{"formula": "orthorhombic Co2Cu3Pd2", "sg": "Imm2", "xc": "PBEsol+DMFT", "Sommerfeld coefficient γ [mJ/(mol K²)]": 76.72}
{"formula": "Hf2MnIr2NiAl2", "sg": "P-4m2", "xc": "PBEsol+DMFT", "Sommerfeld coefficient γ [mJ/(mol K²)]": 16.632}
{"formula": "triclinic Br8Ce2Cu", "sg": "P1", "xc": "r2SCAN+rVV10", "distance to the convex hull [meV per atom]": 39, "crystal binding energy relative to isolated atoms [eV atom⁻¹]": 3.91, "electronic DOS g(EF) [per eV per atom]": 0.79, "unrenormalised electronic heat capacity coefficient [mJ/(mol K²)]": 20.6, "D_calc [g/cc]": 4.93}
{"formula": "triclinic Ga3Zn7", "sg": "P-1", "xc": "r²SCAN", "distance to the convex hull [meV per atom]": 58, "crystal binding energy relative to isolated atoms [eV atom⁻¹]": 1.82, "electronic DOS g(EF) [per eV per atom]": 0.24, "unrenormalised electronic heat capacity coefficient [mJ/(mol K²)]": 5.8, "D_calc [g/cc]": 7.03}
{"formula": "Ba(N3)Cl", "sg": "P21/m", "xc": "r²SCAN", "CV at 50 K [J/(mol K)]": 31.5, "CV at 100 K [J/(mol K)]": 64.5, "CV at 200 K [J/(mol K)]": 86.5, "CV at 298 K [J/(mol K)]": 95.5, "CV at 600 K [J/(mol K)]": 109.0, "CV at 1000 K [J/(mol K)]": 116.5}
{"formula": "monoclinic SbSe3Sn", "sg": "P21/m", "xc": "r2SCAN+rVV10", "CV at 50 K [J/(mol K)]": 63.5, "CV at 100 K [J/(mol K)]": 101.5, "CV at 200 K [J/(mol K)]": 118.0, "CV at 298 K [J/(mol K)]": 121.5, "CV at 600 K [J/(mol K)]": 124.0, "CV at 1000 K [J/(mol K)]": 124.5}
{"formula": "cubic vanadium metal (V)", "sg": "Im-3m", "experiment": "standard entropy 28.9 J/(mol K) (298.15 K, evaluated compilation)", "xc": "r²SCAN", "entropy of lattice vibrations at 50 K [J/(mol K)]": 2.4, "entropy of lattice vibrations at 100 K [J/(mol K)]": 9.1, "entropy of lattice vibrations at 200 K [J/(mol K)]": 22.0, "entropy of lattice vibrations at 298 K [J/(mol K)]": 31.0, "entropy of lattice vibrations at 600 K [J/(mol K)]": 47.8, "entropy of lattice vibrations at 1000 K [J/(mol K)]": 60.4}
{"formula": "Pd5CuSn2", "sg": "Pbam", "xc": "r²SCAN", "distance to the convex hull [meV per atom]": 13, "crystal binding energy relative to isolated atoms [eV atom⁻¹]": 4.30, "electronic DOS g(EF) [per eV per atom]": 0.42, "unrenormalised electronic heat capacity coefficient [mJ/(mol K²)]": 8.00, "D_calc [g/cc]": 11.02, "formation energy with SOC [eV atom⁻¹]": -0.430}
{"formula": "tetragonal HfRh2Ti", "sg": "P4/mmm", "xc": "r²SCAN", "distance to the convex hull [meV per atom]": 61, "crystal binding energy relative to isolated atoms [eV atom⁻¹]": 6.31, "electronic DOS g(EF) [per eV per atom]": 0.89, "unrenormalised electronic heat capacity coefficient [mJ/(mol K²)]": 8.36, "D_calc [g/cc]": 11.3, "formation energy with SOC [eV atom⁻¹]": -0.831}
{"formula": "orthorhombic AgIn5Sr6", "sg": "Cmmm", "xc": "r²SCAN", "distance to the convex hull [meV per atom]": 33, "crystal binding energy relative to isolated atoms [eV atom⁻¹]": 2.62, "electronic DOS g(EF) [per eV per atom]": 0.62, "unrenormalised electronic heat capacity coefficient [mJ/(mol K²)]": 17.5, "D_calc [g/cc]": 5.09}
{"formula": "orthorhombic Ca3Ga9In2", "sg": "Immm", "xc": "r²SCAN", "distance to the convex hull [meV per atom]": 55, "crystal binding energy relative to isolated atoms [eV atom⁻¹]": 2.99, "electronic DOS g(EF) [per eV per atom]": 0.34, "unrenormalised electronic heat capacity coefficient [mJ/(mol K²)]": 11.1, "D_calc [g/cc]": 5.52}
{"formula": "NaLaNiCuAs2", "sg": "P-6m2", "xc": "PBEsol+DMFT", "Sommerfeld coefficient γ [mJ/(mol K²)]": 5.412}
{"formula": "tetragonal HgPtTi", "sg": "P4/nmm", "xc": "PBEsol+DMFT", "Sommerfeld coefficient γ [mJ/(mol K²)]": 7.737}
{"formula": "MgO4Ti2 spinel", "sg": "Fd-3m", "xc": "PBEsol+DMFT", "Sommerfeld coefficient γ [mJ/(mol K²)]": 23.611}
{"formula": "tetragonal CoMgY2", "sg": "P4/mmm", "xc": "r²SCAN", "distance to the convex hull [meV per atom]": 0.0, "crystal binding energy relative to isolated atoms [eV atom⁻¹]": 3.81, "electronic DOS g(EF) [per eV per atom]": 0.36, "unrenormalised electronic heat capacity coefficient [mJ/(mol K²)]": 3.40, "D_calc [g/cc]": 4.52}
{"formula": "tetragonal Ga2IrPtSr", "sg": "P4/nmm", "xc": "r²SCAN", "distance to the convex hull [meV per atom]": 47, "crystal binding energy relative to isolated atoms [eV atom⁻¹]": 4.82, "electronic DOS g(EF) [per eV per atom]": 0.50, "unrenormalised electronic heat capacity coefficient [mJ/(mol K²)]": 5.85, "D_calc [g/cc]": 10.56, "formation energy with SOC [eV atom⁻¹]": -0.740}
{"formula": "α-pentatantalum trisilicide (Ta5Si3)", "sg": "I4/mcm", "experiment": "standard entropy 280.9 J/(mol K) (298 K)", "xc": "r²SCAN", "entropy of lattice vibrations at 50 K [J/(mol K)]": 18.4, "entropy of lattice vibrations at 100 K [J/(mol K)]": 71.2, "entropy of lattice vibrations at 200 K [J/(mol K)]": 164.8, "entropy of lattice vibrations at 298 K [J/(mol K)]": 232.8, "entropy of lattice vibrations at 600 K [J/(mol K)]": 364.0, "entropy of lattice vibrations at 1000 K [J/(mol K)]": 464.0}
{"formula": "CuNbO3", "sg": "R3c", "xc": "first-order quasi-harmonic phonons in HSE06 (with r2SCAN's k-mesh correction)", "average linear thermal expansion coefficient at 300 K (HSE06) [ppm/K]": 2.6, "HSE06 mean CLTE, 300 K to 1000 K [ppm/K]": 3.2, "HSE06-calculated mean Grüneisen constant at 300 K": 0.41, "rate of pressure rise with temperature at constant volume (HSE06, 300 K) [MPa/K]": 1.23, "Reuss bulk modulus BR at 300 K (HSE06) [GPa]": 157.9, "isobaric molar heat capacity at 300 K using the HSE06 hybrid functional [J/(mol K)]": 100.5}
{"formula": "orthorhombic PdPt5Ti2", "sg": "Pbam", "xc": "r²SCAN", "distance to the convex hull [meV per atom]": 4, "crystal binding energy relative to isolated atoms [eV atom⁻¹]": 6.12, "electronic DOS g(EF) [per eV per atom]": 0.21, "unrenormalised electronic heat capacity coefficient [mJ/(mol K²)]": 3.92, "D_calc [g/cc]": 16.28, "formation energy with SOC [eV atom⁻¹]": -0.869}
{"formula": "monoclinic PdPt3Ta", "sg": "C2/c", "xc": "r²SCAN", "distance to the convex hull [meV per atom]": 51, "crystal binding energy relative to isolated atoms [eV atom⁻¹]": 6.40, "electronic DOS g(EF) [per eV per atom]": 0.69, "unrenormalised electronic heat capacity coefficient [mJ/(mol K²)]": 8.10, "D_calc [g/cc]": 18.75, "formation energy with SOC [eV atom⁻¹]": -0.573}
{"formula": "trigonal AsCo2O6", "sg": "P-31m", "xc": "PBEsol+DMFT", "Sommerfeld coefficient γ [mJ/(mol K²)]": 39.258}
{"formula": "Ca2Au3ZnSn4", "sg": "P-4m2", "xc": "r²SCAN", "distance to the convex hull [meV per atom]": 55, "crystal binding energy relative to isolated atoms [eV atom⁻¹]": 3.37, "electronic DOS g(EF) [per eV per atom]": 0.28, "unrenormalised electronic heat capacity coefficient [mJ/(mol K²)]": 6.6, "D_calc [g/cc]": 8.50, "formation energy with SOC [eV atom⁻¹]": -0.484}
{"formula": "tetragonal Fe8N", "sg": "I4/mmm", "xc": "r²SCAN", "CV at 50 K [J/(mol K)]": 25.2, "CV at 100 K [J/(mol K)]": 96.3, "CV at 200 K [J/(mol K)]": 168.3, "CV at 298 K [J/(mol K)]": 194.4, "CV at 600 K [J/(mol K)]": 216.0, "CV at 1000 K [J/(mol K)]": 221.4}
{"formula": "hexagonal MnMoP2", "sg": "P63/mmc", "xc": "r²SCAN", "distance to the convex hull [meV per atom]": 3, "crystal binding energy relative to isolated atoms [eV atom⁻¹]": 4.54, "electronic DOS g(EF) [per eV per atom]": 0.44, "unrenormalised electronic heat capacity coefficient [mJ/(mol K²)]": 4.12, "D_calc [g/cc]": 6.34}
{"formula": "rhombohedral FeHf2Mn3", "sg": "R-3m", "xc": "PBEsol+DMFT", "Sommerfeld coefficient γ [mJ/(mol K²)]": 46.080}
{"formula": "cubic Al4NbSc", "sg": "F-43m", "xc": "PBEsol+DMFT", "Sommerfeld coefficient γ [mJ/(mol K²)]": 0.966}
{"formula": "tetragonal CoGeNd", "sg": "P4/nmm", "xc": "r²SCAN", "distance to the convex hull [meV per atom]": 26, "electronic DOS g(EF) [per eV per atom]": 0.37, "unrenormalised electronic heat capacity coefficient [mJ/(mol K²)]": 2.64, "D_calc [g/cc]": 7.58, "total moment (4f moments not included) [μB per formula unit]": 0.00}
{"formula": "orthorhombic CuZn3", "sg": "Pmm2", "xc": "r²SCAN", "distance to the convex hull [meV per atom]": 15, "crystal binding energy relative to isolated atoms [eV atom⁻¹]": 2.15, "electronic DOS g(EF) [per eV per atom]": 0.21, "unrenormalised electronic heat capacity coefficient [mJ/(mol K²)]": 1.96, "D_calc [g/cc]": 8.19}
{"formula": "VMn4Ru", "sg": "C2", "xc": "r²SCAN", "distance to the convex hull [meV per atom]": 253, "crystal binding energy relative to isolated atoms [eV atom⁻¹]": 3.90, "electronic DOS g(EF) [per eV per atom]": 0.91, "unrenormalised electronic heat capacity coefficient [mJ/(mol K²)]": 12.90, "D_calc [g/cc]": 7.54}
{"formula": "tetragonal Ag3InSb4Sr2", "sg": "P-4m2", "xc": "r2SCAN+rVV10", "distance to the convex hull [meV per atom]": 118, "crystal binding energy relative to isolated atoms [eV atom⁻¹]": 3.17, "electronic DOS g(EF) [per eV per atom]": 0.20, "unrenormalised electronic heat capacity coefficient [mJ/(mol K²)]": 4.7, "D_calc [g/cc]": 6.70, "formation energy with SOC [eV atom⁻¹]": -0.443}
{"formula": "orthorhombic GeNi3Pd2Si3", "sg": "Amm2", "xc": "PBEsol+DMFT", "Sommerfeld coefficient γ [mJ/(mol K²)]": 7.983}
{"formula": "hexagonal Al6ScZr2", "sg": "P6/mmm", "xc": "r²SCAN", "distance to the convex hull [meV per atom]": 80, "crystal binding energy relative to isolated atoms [eV atom⁻¹]": 4.61, "electronic DOS g(EF) [per eV per atom]": 0.34, "unrenormalised electronic heat capacity coefficient [mJ/(mol K²)]": 7.11, "D_calc [g/cc]": 3.99}